SCAN gives Zn3In2S6 in P3m1 a calculated electronic band gap of 0.24 eV. Experiment gives Zn3In2S6 (P3m1) a band gap of 2.74 eV (powder, diffuse reflectance).
r2SCAN predicts that strontium magnesium phosphide (SrMg2P2) in P-3m1 has a Sr-projected mean phonon frequency of 115 cm⁻¹, a Mg-projected mean phonon frequency of 247 cm⁻¹ and a P-projected mean phonon frequency of 244 cm⁻¹.